First-principles data

antifluorite Rb2Te in Fm-3m; GGA-PBEsol; theoretical density: 3.301 g/cc; mean distance to the closest neighbouring atom: 3.654 Å; cell parameter a: 8.438 Å; ⟨d⟩ from the Te site to its 8 NNs: 3.654 Å; vs observed: a = 8.49 Å (powder); Rb2Te (phase not stated): density 3.62 g/cm³ (pycnometric)
NaF in #63; r2SCAN meta-GGA; theoretical density: 2.87 g/cc; energy relative to competing phases: 92 meV atom⁻¹; E_coh: 3.84 eV/atom; vs observed: NaF (Fm-3m): density 2.808 g/cm³ (single crystal, 260 K), cohesive energy 760 kJ/mol (atomization energy of the solid)
PbS in #189; GGA-PBE; formation energy from the elements: -0.39 eV/atom; vs observed: PbS (Fm-3m): formation enthalpy -100.4 kJ/mol (298 K)
K2CuO3 in #36; r2SCAN meta-GGA; magnetization M: 0.50 μB/atom